| Crystal | Symmetry | Case | Theory | Remark | Result | experiment |
|---|---|---|---|---|---|---|
| La10US16 | P-4 | - | r²SCAN | - | La 5d projected DOS at the Fermi level (states/eV per La atom) 0.53; La 4f projected DOS at the Fermi level (states/eV per La atom) 0.16; U 6d projected DOS at the Fermi level (states/eV per U atom) 0.35; U 5f projected DOS at the Fermi level (states/eV per U atom) 0.58; S 3p projected DOS at the Fermi level (states/eV per S atom) 0.040 | - |
| Sr2Au6Si3 | P-62m | - | r²SCAN | - | unscreened Drude plasma energy 4.21 eV; unscreened plasma energy (minimum over polarisation directions) 3.55 eV; lowest plasmon excitation energy 12.47 eV; −ε′/ε″ (633 nm) 0.33; solar absorptance αs (opaque) 40 %; light transmittance τv of a 10 nm layer 31 % | - |
| Na2Ga2GeS6 | Fdd2 | - | r²SCAN + SOC | - | spin-splitting energy ΔE (VB) 0.00 meV; conduction-band spin splitting 0.00 meV | - |
| Sc5Fe (100) surface | C2/m | film 15.3 angstroms in thickness | GGA-PBEsol | - | surface energy γ 1.12 J/m2 | - |
| Cd2Fe3Si | R-3m | biaxially strained by +2.4% in the (0001) plane, cell otherwise fixed | mBEEF | - | DOS within ~0.2 eV of EF 0.459 states/eV per atom; spin polarisation in the vicinity of the Fermi level -32.39 %; highest spin moment of any atom 2.646 μ_B; average in-plane stress (σxx + σyy)/2 (tensile > 0) 5.505 GPa | - |
| rock salt barium oxide | Fm-3m | - | r²SCAN | - | G 37.3 GPa; elastic modulus 96.1 GPa | shear modulus = 35.4 GPa |
| NaBaFeH6 | F-43m | - | r²SCAN | - | CBM effective mass 2.30 m_e | - |
| C28H22Cl4O4 | P-1 | - | r²SCAN+rVV10 shifted to the HSE06 gap | - | refractive index in the long-wavelength limit 2.33; high-frequency dielectric constant ε∞ 5.45; Δn(λ → ∞) 1.063; optical anisotropy Δn (589 nm) 1.292; photon energy hν at the 1 per micron onset of direct absorption 1.31 eV | - |
| TaRh2Al | P4/mmm | - | PET-MAD-S 1.6 (machine-learned potential) | - | lowest ω_opt(Γ) (< 0 if imaginary) 109.8 1/cm | - |
| IrPd5As | P4/mmm | - | HSE | - | calculated E_gap 0.00 eV | - |
| LaPt2GaSi | P4/nmm | - | r²SCAN | - | ΔHf -1.15 eV per atom | - |
| C22H24N2NiO8 | P-1 | - | r²SCAN+rVV10 | - | magnitude of CQ(Ni) 9.63 MHz; highest NQR transition frequency for Ni 5.42 MHz | - |
| La2Sb | Pnma | (110) surface, 8.1 Å film | vdW-DF3-opt2 | - | work function 3.22 eV | - |
| Zr2FeCu | P4/mmm | - | r²SCAN + SOC | - | orbital magnetic moment of iron with spins along c 0.038 μ_B | - |
| NaBeB3O6 | Pna21 | p-type conduction | r²SCAN + SOC | The holes are so heavy that they may hop rather than move in bands, which the calculation assumes | Seebeck coefficient S at T = 600 K and doping concentration 1e+18 cm⁻³ 820 uV/K; Seebeck coefficient S at T = 600 K and doping concentration 1e+19 cm⁻³ 622 uV/K; Seebeck coefficient S at T = 600 K and doping concentration 1e+20 cm⁻³ 423 uV/K; Seebeck coefficient S at T = 600 K and doping concentration 1e+21 cm⁻³ 223 uV/K | - |
| La3ScS6 | Pnnm | - | r²SCAN | - | b-axis hole effective mass 0.35 m_e; hole effective mass along the c axis 1.1 m_e; hole eff. mass (a direction) 1.4 m_e | - |